{"compound": "CuZr2Ge", "space_group": "P21/m, #11", "method": "DFT (r2SCAN)", "magnetic moment per atom [μB per atom]": 0.1}
{"compound": "ordered In0.75Ga0.25Te0.25Se0.75", "space_group": "R3m, #160", "system": "uniaxial [11-20] strain of -2.4%, laterally clamped", "method": "PBEsol+D3(BJ)", "remark": "doubtful: the gap is so narrow that the bands may be crossed or inverted", "calculated lowest direct band-gap energy E_dir [eV]": 0.076}
{"compound": "Pbca PdSe2(001) on Fd-3m Ge(100)", "method": "r²SCAN+rVV10", "interfacial work of separation [J m⁻²]": 0.71, "closest atomic contact across the interface [angstrom]": 2.59}
{"compound": "Zn3AuPdNi", "space_group": "I4/mmm, #139", "system": "-1.5% isotropic strain within the (110) plane", "method": "DFT (r2SCAN)", "average volume per atom [Å³ per atom]": 14}
{"compound": "C4H6N8O4", "space_group": "Fdd2, #43", "method": "hybrid DFT (HSE06)", "calculated minimum direct energy gap [eV]": 4.58, "calculated energy gap including spin-orbit interaction [eV]": 4.53}
{"compound": "LaHfAs", "space_group": "P4/nmm", "method": "PET-MAD-S 1.6 (machine-learned potential)", "lowest zone-center optical phonon frequency (negative if imaginary) [cm^-1]": 80.70}
{"compound": "BeCd2O3", "space_group": "Cmc21, #36", "method": "DFT (r2SCAN)", "remark": "signs depend on the cell's orientation", "clamped-ion electro-optic coefficient r33 [pm/V]": -2.80, "clamped-ion electro-optic coefficient r13 [pm/V]": 1.13, "clamped-ion electro-optic coefficient r51 [pm/V]": 1.10, "clamped-ion electro-optic coefficient r23 [pm/V]": 0.09, "clamped-ion electro-optic coefficient r42 [pm/V]": 0.09}
{"compound": "amorphous Zn78Ga22 oxide", "method": "r²SCAN+rVV10", "remark": "a learned potential made the glass", "density ρ [g/cm^3]": 5.361, "tensile modulus [GPa]": 88.731, "average cation coordination number": 4.181, "average distance between bonded atoms [angstrom]": 1.961, "formation energy relative to the pure elements [eV/atom]": -1.649}
{"compound": "InAg2ScO4", "space_group": "P-3m1, #164", "method": "DFT (r2SCAN)", "lowest zone-center optical phonon frequency (negative if imaginary) [cm^-1]": 30.29, "lattice thermal conductivity at 300 K, averaged over x, y and z [W m⁻¹ K⁻¹]": 18.67, "lattice thermal conductivity in the c direction at 300 K [W m⁻¹ K⁻¹]": 21.90, "average lattice thermal conductivity of the isotopically pure crystal at 300 K [W m⁻¹ K⁻¹]": 18.75}
{"compound": "La2Zn2InGa", "space_group": "P3m1", "method": "DFT (r2SCAN)", "mean atoms-in-molecules (AIM) basin volume for La [Å^3]": 24.0, "mean atoms-in-molecules (AIM) basin volume for Zn [Å^3]": 21.8, "mean atoms-in-molecules (AIM) basin volume for In [Å^3]": 29.5, "mean atoms-in-molecules (AIM) basin volume for Ga [Å^3]": 25.9}
{"compound": "AgSbTe2 (silver antimony ditelluride)", "space_group": "Fd-3m, #227", "method": "DFT (r2SCAN)", "average volume per atom [Å³ per atom]": 28, "measured": "AgSbTe2 (P4/mmm): volume 27.91 Å³/atom (293 K, diffraction)"}
{"compound": "In3SeF7", "space_group": "P3m1, #156", "method": "r²SCAN+rVV10", "E(VB) − E(VB−1) [eV]": 0.00}
{"compound": "CaAl2O4", "space_group": "P21/m", "system": "Ca on Al's site, site 2e at 0.35 0.25 0.87", "method": "r²SCAN with HSE06 band edges", "remark": "further charges may be stable", "emission FWHM at 300 K for electron capture in charge state 0 [eV]": 0.78}
{"compound": "Zr2CaTeO8", "space_group": "Cmmm, #65", "system": "Li_Ca center", "method": "r²SCAN with HSE06 band edges", "unpaired electron number in the q = +1 state": 0.00, "unpaired electron number in the q = 0 state": 1, "unpaired electron number in the q = -1 state": 0.00}
{"compound": "Nb5GeSb2(001) surface", "space_group": "I4/mcm, #140", "method": "r²SCAN+rVV10", "workfunction [eV]": 3.9}
{"compound": "WNb2SeS5", "space_group": "Cm, #8", "method": "r²SCAN+rVV10", "volume-normalized absorption cross section of a small nanosphere in water (400–700 nm) [μm²/μm³]": 3.0, "volume-normalized absorption cross section of a small nanosphere in water (700–1350 nm) [μm²/μm³]": 5.6}
{"compound": "GaPSe4", "space_group": "P-42c", "system": "Te substituting for Se, 1 in 32", "method": "r²SCAN+D3(BJ)-ATM", "calculated largest gap near E_F [eV]": 1.641, "calculated electronic gap between occupied and empty levels [eV]": 1.641}
{"compound": "AlSr3N3", "space_group": "C2/m, #12", "method": "r²SCAN+rVV10", "elastic shear modulus [GPa]": 41, "tensile modulus [GPa]": 106}
{"compound": "Ag6Sr12Ba", "space_group": "Im-3, #204", "method": "DFT (r2SCAN)", "spontaneous magnetization [T]": 0.001, "DOS spin polarization at E_F [%]": 4}
{"compound": "Rh3YO6", "space_group": "P212121, #19", "method": "DFT (r2SCAN)", "average volume per atom [Å³ per atom]": 11}
{"compound": "AlAgYLa", "space_group": "F-43m, #216", "method": "DFT (r2SCAN)", "La 5d projected DOS at the Fermi level (states/eV per La atom)": 1.31, "La 4f projected DOS at the Fermi level (states/eV per La atom)": 0.078, "Y 4d projected DOS at the Fermi level (states/eV per Y atom)": 1.28, "Ag 4d projected DOS at the Fermi level (states/eV per Ag atom)": 0.13, "Al 3p projected DOS at the Fermi level (states/eV per Al atom)": 0.24}
{"compound": "TaS5", "space_group": "P21/m, #11", "method": "r²SCAN+rVV10", "volume-normalized absorption cross section of a small nanosphere in water (400–700 nm) [μm²/μm³]": 10, "volume-normalized absorption cross section of a small nanosphere in water (700–1350 nm) [μm²/μm³]": 5.0}
{"compound": "Cr2Co3Zn", "space_group": "P4/mmm", "method": "DFT (r2SCAN)", "mean-field critical temperature [K]": 478, "Curie–Weiss θ [K]": 405, "total magnon bandwidth W_mag [meV]": 364}
{"compound": "AgGeF5", "space_group": "C2/c, #15", "system": "n-type conduction", "method": "HSE06+SOC", "peak τ-scaled power factor σS²/τ at 300 K [×10¹⁰ W/(m K² s)]": 3.1, "peak τ-scaled power factor σS²/τ at 600 K [×10¹⁰ W/(m K² s)]": 8.7, "peak τ-scaled power factor σS²/τ at 900 K [×10¹⁰ W/(m K² s)]": 16}